titanium(10-11) on CaTa4O11(11-20) / r2SCAN+rVV10 with HSE06 band edges (remark: this method failed a lab check: a barrier's change between two metals on one substrate) / Schottky barrier Φ_n: 0.510 eV / Schottky barrier Φ_p: 4.44 eV
TaCu3 (P63/mmc) / SevenNet-0 (machine-learned potential) / elastic stiffness c11: 154.8 GPa / elastic stiffness c12: 177.9 GPa / elastic stiffness c13: 135.7 GPa / elastic stiffness c33: 250.6 GPa / elastic stiffness c44: 20.95 GPa
laurionite (Pb(OH)Cl) / r²SCAN / enthalpy of formation: -1.29 eV per atom; vs experiment: formation enthalpy -110.1 kcal/mol (laurionite)
åkermanite (Ca2MgSi2O7), p-type conduction / HSE06 + SOC / S (300 K, doping 1e+18 cm⁻³): 753 uV/K / S (300 K, doping 1e+19 cm⁻³): 555 uV/K / S (300 K, doping 1e+20 cm⁻³): 359 uV/K / S (300 K, doping 1e+21 cm⁻³): 180 uV/K
EuGa2Si2O8 (P-3), T/K = 300 / r²SCAN / median mean free path Λ of thermal energy carriers: 18 nm / median phonon group velocity (heat-carrying modes): 2.4 km/s / thermal-conductivity-weighted median phonon lifetime: 7.5 ps
TaNbMn2Ni4 (P4/nmm), 2/2 superlattice / r²SCAN / density: 10.09 g/cm3 / avg. NN distance r_NN: 2.606 Å / cell length a: 3.685 Å / c lattice constant: 14.99 Å / average nearest-neighbor distance around Ta (CN = 12): 2.616 Å / average nearest-neighbor distance around Nb (CN = 12): 2.625 Å
HfVSe3Te (Pm) / HSE06+D3(BJ) / calculated band gap E_g: 0.00 eV
hexagonal lanthanum(0001)/PrPt2(111) / r2SCAN+rVV10 / work of separation W_sep: 2.74 J m-2 / minimum distance across the interface d_min: 2.75 Å / junction contact potential: -0.57 eV
Ge2Si9C5 (R3m) / PET-OMAD-S (machine-learned potential) / enthalpy of formation: 0.56 eV per atom
SrMg(SO4)2 (R-3) / r2SCAN shifted to the HSE06 gap / refractive index n (λ → ∞): 1.64 / ε_∞: 2.70 / optical constant n at 589 nm: 1.65 / birefringence in the long-wavelength limit: 0.018 / refractive-index anisotropy at 589 nm: 0.019 / V-number: 86
NbRh2Al3 (P4/mmm), (001)-plane biaxial strain: -2% / PBEsol+DMFT / max. long-lived d moment (PM state): 0.097 μB / max. instantaneous d moment: 1.711 μB / quasi-particle mass in units of the bare band mass: 1.093
Ba3TiMo2O9 (C2) / r2SCAN+U / nearest-neighbour Ti–O distance: 1.92 Å / nearest-neighbour Mo–O distance: 2.00 Å / nearest-neighbour Ba–O distance: 2.84 Å
Cu2InAlTe2Se2 (P1) / LDA / average volume per atom: 24.9 Å³/atom
Fm-3m YB12(110) on P3121 Te(10-10) / r2SCAN+rVV10 / minimum distance across the interface d_min: 2.24 Å / interface dipole: -1.34 eV
Tl2AuCl4 (P4/mmm) / r2SCAN+rVV10 / occupied Cl 3p band center relative to the valence band maximum: -3.06 eV
MgAg4Zn8 (Pmm2) / r²SCAN / number of electrons in occupied 4d states per Ag atom: 9.9 / Ag 4d-band center vs. E_F (occupied states): -5.39 eV / number of electrons in occupied 3d states per Zn atom: 10 / Zn 3d-band center vs. E_F (occupied states): -7.76 eV
DyOI (P4/nmm) / r2SCAN+rVV10 / average volume per atom: 23.4 Å³/atom
CaFe3O(PO4)3 (P21/m) / r2SCAN+U / average volume of calcium atoms by Bader partitioning: 12.4 Å³ / average volume of iron atoms by Bader partitioning: 8.1 Å³ / average volume of phosphorus atoms by Bader partitioning: 2.8 Å³ / average volume of oxygen atoms by Bader partitioning: 15.0 Å³
cubic Laves phase LaOs2 / r²SCAN / average volume per atom: 19.2 Å³/atom; vs experiment: volume 19.29 Å³/atom (diffraction)
Ti2WRh9 (R3m) / r²SCAN / plasma frequency ω_p: 4.61 eV / rms band velocity at the Fermi level: 4.18 ×10⁵ m/s / figure of merit ρ_0λ: 10.3 ×10⁻¹⁶ Ω m² / minimum plasma frequency: 3.83 eV / highest plasma frequency ω_p in any direction: 4.96 eV / product of resistivity and electron mean free path along the most favourable axis: 9.28 ×10⁻¹⁶ Ω m²
lutetium niobate (110)/SrCaSi(101) / r2SCAN+rVV10 / work of separation W_sep: 1.83 J m-2 / minimum distance across the interface d_min: 2.35 Å / interface dipole: -0.47 eV
Cs2CeGe3O9 (P63/m) / r2SCAN + SOC / spin splitting of the valence band: 0.00 meV / linear spin-splitting coefficient for holes: 0.00 eV Å / conduction-band spin splitting: 0.00 meV / conduction-band spin-splitting coefficient α: 0.00 eV Å
HgGa4As4Se (R3m), vacant As site (Va_{As}), 3a (0, 0, 0.05) / r2SCAN+rVV10 with HSE06 band edges (remark: further charges may be stable) / ZPL (h⁺ capture at q = -1): 0.57 eV / Franck–Condon shift for hole capture at charge -1: 0.29 eV / mean phonon energy ħω for hole capture at q = -1: 19 meV / lower bound on the electron–phonon coupling strength (Huang–Rhys S) for hole capture at defect charge -1: 14.8 / classical nonradiative hole-trapping barrier (defect charge -1 before capture): 0.07 eV
Pt2ScInTe5 (P-3m1) / r2SCAN+rVV10 / density: 8.41 g/cm3 / energy relative to the most stable decomposition products: 21 meV per atom / atomisation energy per atom: 4.23 eV per atom / density of states at the Fermi energy: 0.21 per eV per atom